Calculated properties

formula; space group; case; measured; theory; remark; result
ZnP2; Pna21; (100) surface, 18.4 Å film; ZnP2 (P43212): band gap = 2.22 eV (roughly, an indirect gap, at 4.2 K, by optical absorption, on a single crystal); r²SCAN; -; calculated band gap 1.63 eV
Mo2TeS3; P3m1, No. 156; -; -; HSE; -; "optical permittivity ε_opt 12.9; refractive index (RI) 3.59; double refraction 1.527; below-gap reflectance 0.319; clamped-ion polarisability 22.5 Å³ per formula unit"
K2C2O4·H2O; C2/c, No. 15; holes; -; r2SCAN+SOC; The holes are so heavy that they may hop rather than move in bands, which the calculation assumes; "maximum PF/τ at room temperature 4.9 ×10¹⁰ W/(m K² s); maximum PF/τ at 600 K 5.0 ×10¹⁰ W/(m K² s)"
Sc2Ti13Re4Os2B18; Cmmm, No. 65; -; -; GGA-PBEsol; -; "G-modulus 164 GPa; Young's modulus E 403 GPa"